crystal, symmetry, system, theory, remark, result, measured
La₂SiAs, Cmcm, -, r2SCAN+rVV10, -, volume 28.1 Å³ per atom, -
BaBeP₂O₇, P1̄, -, r2SCAN shifted to the HSE06 gap, -, onset of direct absorption at 1 per μm 8.16 eV; computed onset above band gap 0.43 eV; onset of direct absorption at 10 per μm 8.77 eV; direct absorption at 589 nm 0.00 per μm; efficiency of an ideal solar cell 0.5 μm thick by direct absorption 0.0 %, -
CuRhSnS₄, Imma, -, DFT (r2SCAN), -, "rms displacement at 298 K (Cu, a) 0.100 Å; rms displacement at 298 K (Cu, b) 0.114 Å; rms displacement at 298 K (Cu, c) 0.105 Å; rms displacement at 298 K (Rh, a) 0.062 Å; rms displacement at 298 K (Rh, b) 0.065 Å; rms displacement at 298 K (Rh, c) 0.062 Å", -
La2Ni16Al, R3m, -, DFT (r2SCAN), "metallic, and in good metals electrons carry most of the heat", bulk over shear modulus 2.14; longitudinal sound speed 5.43 km/s; transverse sound speed 2.92 km/s; mean sound speed 3.26 km/s; Debye temperature 414 K; minimum lattice thermal conductivity 1.1 W/(m K), -
Ni₂CoSb, P4/mmm, -, DFT (r2SCAN), -, unscreened plasma energy of free electrons 4.72 eV; lowest plasmon 16.75 eV; sunlight absorbed by an opaque piece 41 %; daylight through a 10 nm film 20 %; width of hyperbolic range 0.00 eV; mean interband ε2 from 800 to 2500 nm 30, -
BiInO₂ (101̄0) surface, P6₃/mmc, "BiO₂-terminated, with 2 In beneath", DFT (r2SCAN), -, outer atoms move out from slab middle (Bi) -0.01 Å; outer atoms move out from slab middle (O) -0.18 Å, -
Cd(BF₄)F, C2/c, -, DFT (r2SCAN), -, mean Bader charge (Cd) 1.57 e; mean Bader charge (B) 2.52 e; mean Bader charge (F) -0.82 e, -
Ca₂Zn₃InGa₄, P4̄m2, "V_Ca[0], vs. pure elements, 30 atoms/cell", DFT (r2SCAN), -, formation energy 3.04 eV, -
HoCoGe₂, Cmcm, -, DFT (r2SCAN), -, plasma frequency 4.70 eV; rms Fermi velocity 6.00 ×10⁵ m/s; resistivity times mean free path 13.7 ×10⁻¹⁶ Ω m²; lowest plasma frequency 2.65 eV; highest plasma frequency 5.83 eV; resistivity times mean free path along best axis 9.22 ×10⁻¹⁶ Ω m², -
Ni₂₁SnB₂₀, Pm3̄m, -, DFT (r2SCAN), -, volume 8.6 Å³ per atom, "volume 8.83 Å³/atom (295 K, diffraction)"
YUO₄, I4₁/amd, -, DFT-PBEsol, -, volume 12.4 Å³ per atom, -
V2Rh2C, R-3m, -, DFT (r2SCAN), -, bulk modulus 249 GPa, -
barium zincate (101̄0) surface, P3₁21, "O-terminated, with Ba beneath, from the bulk band edges", hybrid DFT (HSE06), -, surface electron affinity 1.26 eV, -
Ti3GaC, Pmmm, -, DFT (r2SCAN), -, states at the Fermi level 0.54 per eV per atom, -
V3Ta5, P4/mmm, +1% biaxial strain in the (001) plane, DFT (r2SCAN), -, strain normal to the (001) plane -1.076 %, -
KLiFe₂Br₈, P3̄, -, r2SCAN+U+rVV10, -, energy above hull 21 meV/atom; density 3.71 g/cm³, -
tetragonal SnO₂(110) on cubic Si(110), -, -, r2SCAN+rVV10 with HSE06 band edges, -, valence offset (film less substrate) -2.92 eV; conduction offset (film less substrate) -1.18 eV, -
K₄Pb₃O₈, R3̄m, -, DFT (r2SCAN), -, "electrons per atom (filled shells, K 3p) 5.9; band centre from the valence band top (filled shells, K 3p) -11.92 eV; electrons per atom (filled shells, Pb 6s) 1.0; band centre from the valence band top (filled shells, Pb 6s) -6.52 eV; electrons per atom (filled shells, Pb 6p) 0.9; band centre from the valence band top (filled shells, Pb 6p) -2.75 eV", -
Zn₂Sn₃O₈, C2/m, electron carriers, HSE06 + spin-orbit coupling, -, highest power factor over relaxation time (300 K) 2.1 ×10¹⁰ W/(m K² s); highest power factor over relaxation time (600 K) 5.9 ×10¹⁰ W/(m K² s); highest power factor over relaxation time (900 K) 11 ×10¹⁰ W/(m K² s), -
FeTi5N6, C2/m, -, DFT (r2SCAN), -, states at the Fermi level 0.39 per eV per atom, -
MoNi₃Pt₂, C2/m, -, DFT (r2SCAN), -, net spin moment (with spin-orbit coupling) 1.09 μB per formula unit, -
Ca₅Pd₄Ag, P4/mmm, -, DFT (r2SCAN), -, bulk modulus 56 GPa, -
MgInBi, F4̄3m, -, r2SCAN+rVV10, -, plasmonic quality −ε1/ε2 at 633 nm 1.4; sunlight absorbed by an opaque piece 19 %; daylight through a 10 nm film 23 %; mean interband ε2 from 800 to 2500 nm 128, -
Ni₅Rh₂Cu₂, C2/m, -, DFT (r2SCAN), -, states at the Fermi level 0.83 per eV per atom, -
Ho2Ni2Sn, P4/mbm, -, DFT (r2SCAN), -, permittivity at 633 nm (ε1) -2.6; permittivity at 633 nm (ε2) 20, -
CuMoTeO6, P21212, -, r2SCAN+rVV10, -, highest phonon frequency 981 cm-1; highest longitudinal phonon frequency at gamma 979 cm-1; mean phonon frequency 361 cm-1; Debye temperature of the mean phonon frequency 693 K; widest phonon gap 124 cm-1; zero point energy 67.2 meV/atom, -
SrAuBi₃, Pmn2₁, -, r2SCAN+rVV10, -, absorption of a small sphere in water (400 to 700 nm) 16 μm²/μm³; absorption of a small sphere in water (700 to 1350 nm) 5.4 μm²/μm³, -
In₄SnSe₇, Pc, -, r2SCAN+rVV10 shifted to the HSE06 gap, -, refractive index at 589 nm (nearly perpendicular to the bc plane) 2.85; refractive index at 589 nm (along b) 2.87; refractive index at 589 nm (at 7° from c) 2.96, -
Fe₂CoNi, Fm3̄m, "double counting: fixed, bands: pbesol, kelvin: 600", "PBEsol+DMFT at 600 K with a fixed double counting, paramagnetic", -, paramagnet's gap by DMFT 0.0 eV; paramagnet's largest lasting local moment along one axis by DMFT 2.45 μB; largest instantaneous local moment along one axis by DMFT 2.70 μB, -
wurtzite MgTe, P63mc, -, HSE06+D3, -, computed band gap 3.38 eV, "band gap 3.49 eV (β, wurtzite, direct)"
Ba6Mg7, R-3m, -, DFT (r2SCAN), -, volume 39.1 Å³ per atom, -
Ti₃SnO, Cmcm, -, DFT (r2SCAN), -, bulk modulus 146 GPa, -